PBEsol ΔSCF, scaled to measurement run on monoclinic Li2Ba2Mg2Al2GeSiN8 (C2) finished: estimated position of the lowest-energy 4f–5d absorption of trivalent cerium = 2.12 eV
PBEsol ΔSCF, scaled to measurement run on LaSCl (P4/nmm) finished: estimated position of the lowest-energy 4f–5d absorption of trivalent cerium = 3.33 eV
r2SCAN+U ΔSCF, scaled to measurement run on tetragonal Li2Ba3H4OCl2 (I4/mmm), site: Ba2 finished: estimated position of the lowest-energy 4f–5d absorption of trivalent cerium = 2.97 eV
r2SCAN+U ΔSCF, scaled to measurement run on monoclinic Li3SrCaPN4 (P21), site: Sr finished: estimated position of the lowest-energy 4f–5d absorption of trivalent cerium = 2.43 eV
r2SCAN+U ΔSCF, scaled to measurement run on monoclinic Sr2Al2SiO7 (P21) finished: estimated position of the lowest-energy 4f–5d absorption of trivalent cerium = 3.67 eV
r2SCAN+U ΔSCF, scaled to measurement run on La3Al5O12 (Ia-3d) finished: estimated position of the lowest-energy 4f–5d absorption of trivalent cerium = 2.35 eV